Computed values

formula; symmetry; case; measured; method; cell volume per atom [Å^3/atom]
SrGd1.25Y0.75O4; Pnma; random alloy; -; DFT-r2SCAN; 14.9
KTl2I3; Immm; -; -; r²SCAN+rVV10; 42.4
Ca2Pt3InSi4; P-4m2; -; -; DFT-r2SCAN; 18.3
SrNi2Si2N; I4/mmm; +3% uniaxial strain along [100]; -; r²SCAN-L; 14.8
B1 YAs; -; -; volume = 24.21 Å³/atom (diffraction); DFT-HSE06; 24.5
NaLaHfO4; P4/nmm; -; -; DFT-r2SCAN; 14.9
Ba4GeAsP3; P-43n; random solid solution; -; r²SCAN+rVV10; 31.8
Yb4Sb2O; I4/mmm; -; -; MACE-MPA-0 (machine-learned potential); 24.9